Within r2SCAN+rVV10, (TiO₂)₀.₈₈(HfO₂)₀.₁₂ glass (remark: a learned potential made the glass; this method failed its lab check; its conductivities tend to be low) is found to have a kAF (T = 600 K) of 1.34 W/m·K.

Within r2SCAN, Ba₂Pd₆SiSb (R-3m) is found to have a modulus of rigidity of 14.3 GPa, a Young's modulus of 40.5 GPa, a Poisson ratio (ν) of 0.42, a mass density of 7.73 g cm⁻³, a bulk modulus (K) of 84.4 GPa and a universal anisotropy index A^U of 15.

Within r2SCAN with HSE06 band edges, W₃Fe on a-ZrO₂ (remark: a learned potential made the glass; doubtful) is found to have a p-type barrier height of 3.899 eV.

Within r2SCAN+rVV10, La₃SnC (Pm-3m) is found to have a heat of formation of -0.63 eV per atom.

Li₃CuO₂ (Ibam) was studied in r2SCAN, where its electron band mass equals 1.00 m0.

Within HSE06, ZrP₂O₆S (I-42d) is found to have a calculated Eg^dir of 3.44 eV and a calculated fundamental gap including spin–orbit effects of 3.39 eV.

Within r2SCAN, BaZn₆Al₂ (P4/mmm) is found to have a heat of formation of -0.12 eV per atom.

Within r2SCAN, the 193Ir Mössbauer spectrum of Ba2Ir2Ga5 (P4/mmm) is found to have an Ir isomer shift δ (vs. Ir metal) of 0.41 mm/s.

Within PBEsol, GaAl3PAs3 (P3m1) is found to have a volume per atom of 22.2 Å³/atom.

one-dimensional long-period superstructure PdCu₃ (P4/mmm) was studied in r2SCAN, where its closest Cu–Cu contact distance equals 2.59 Å and its shortest Pd–Cu bond length equals 2.59 Å.

LuHf₃Pt₄Sn₄ (P-43m) was studied in r2SCAN, where its net magnetization equals 0.00 μ_B/atom.

K₅AuO₂Se (P4/mmm) was studied in HSE06, where its calculated E_gap equals 2.59 eV.

cadmium metaarsenate (P-31m) (300 K) was studied in r2SCAN, where its cutoff frequency for 50% of the phonon heat transport in 100 nm grains equals 127 cm⁻¹ and its cutoff frequency for 90% of the phonon heat transport in 100 nm grains equals 389 cm⁻¹.

Within HSE06, the (10-10) surface of Zn5Te4Se (P3m1) (ending in Zn5Te3Se2 over Zn5Te5, from the bulk band edges) is found to have a surface ionization potential of 5.52 eV.

V₁₂Pt₃Si (Pmmm) was studied in r2SCAN, where its intensity reflection coefficient at 450 nm equals 63 %, its intensity reflection coefficient at 550 nm equals 68 %, its intensity reflection coefficient at 633 nm equals 67 % and its intensity reflection coefficient at 650 nm equals 67 %.

Co2Pt2Ni3 (C2/m) (+0.8% uniaxial strain along [010]) was studied in PBEsol, where its density of states N(E) averaged over approximately EF ± 0.2 eV equals 1.064 states/eV per atom, its near-EF spin polarization equals -68.00 %, its largest single-site spin moment (m_max) equals 1.817 μ_B, its E_strain equals 0.433 meV/atom and its applied uniaxial stress (σ > 0 for tension) equals 1.393 GPa.

Within r2SCAN, NiAs-type MgSe (P63/mmc) is found to have an εs of 14.8.

a LaPd₃(100) (Pm-3m)/BiCuS₂(001) (Pnma) Schottky contact was studied in r2SCAN+rVV10 with HSE06 band edges (remark: this method failed a lab check: a barrier's change between two metals on one substrate), where its p-type barrier height equals 1.18 eV.

Ru₂ZrGe (Fm-3m) was studied in r2SCAN, where its calculated E_gap equals 0.12 eV.

Within r2SCAN+rVV10, 2H-WS2 (P63/mmc) is found to have a Pugh ratio (K/G) of 1.65, a longitudinal elastic wave velocity (vl) of 3.73 km s⁻¹, a transverse sound velocity of 2.16 km s⁻¹, an average sound velocity of 2.40 km s⁻¹, a Debye temp. of 271 K and a minimum phonon thermal conductivity of 0.64 W/m·K. In the lab, WS2 (2M (monoclinic, 1T' layers), C2/m) shows a Debye temperature of 213.4 K (powder, calorimetric, heat capacity).

GaAl₂N₃ (Imm2) ((001)-plane biaxial strain: -2%) was studied in PBEsol, where its lowest optical phonon frequency at Γ (imaginary shown as negative) equals 202.7 cm⁻¹, its lattice thermal conductivity (κxx + κyy + κzz)/3 at 300 K equals 118.3 W/m·K and its isotopically pure lattice thermal conductivity κ_pure at 300 K, averaged over x, y and z equals 124.4 W/m·K.

MgZnMn2O6 (R3) was studied in r2SCAN+U shifted to the HSE06 gap, where its lowest photon energy with direct absorption coefficient α_dir ≥ 1 μm⁻¹ equals 3.62 eV, its calculated onset–gap separation (E_onset − E_gap) equals 0.05 eV, its lowest photon energy with direct absorption coefficient α_dir ≥ 10 μm⁻¹ equals 3.79 eV, its α at 589 nm (direct transitions only) equals 0.00 per μm and its maximum theoretical PV efficiency for a 0.5-micrometer-thick absorber (direct absorption only) equals 0.8 %.

Within r2SCAN, MgBeO₂ (Pna2₁) (remark: signs depend on the cell's orientation) is found to have a d33 (SHG) of -0.98 pm/V, a d31 (SHG) of 0.46 pm/V and a d32 (SHG) of 0.14 pm/V.

MnTiTe4 (P2/m) was studied in r2SCAN+rVV10, where its resistivity × MFP, worst axis equals 46.1 ×10⁻¹⁶ Ω m² and its spin polarization P of the electric current equals 27 %.